First-principles data

When SnS2 (P-3m1) is measured, the thermal conductivity is 3.45 W/(m K) (nanostructure, 16 nm, in the basal plane, 295 K, microfabricated thermoelectric measurement platform). 4H-tin disulfide in P6$_{3}$mc, No. 186 was studied in rev-vdW-DF2, where its minimum optical phonon frequency ω$_{min}$ at the Γ point (imaginary modes negative) equals 28.74 cm^-1, its average κ$_{L}$ at room temperature equals 9.046 W/m·K, its in-plane (⊥ c) lattice thermal conductivity at room temperature equals 12.68 W/m·K, its c-axis component of the lattice thermal conductivity tensor at room temperature equals 1.771 W/m·K and its mean phonon thermal conductivity κ$_{ph}$ at room temperature, excluding phonon-isotope scattering equals 9.232 W/m·K.
Within r2SCAN+rVV10 with HSE06 band edges, a tetragonal GeO$_{2}$(100)/LuTaO$_{4}$(010) junction is found to have a VBO (film relative to the substrate) of -0.63 eV and a CBO (film relative to the substrate) of -2.59 eV.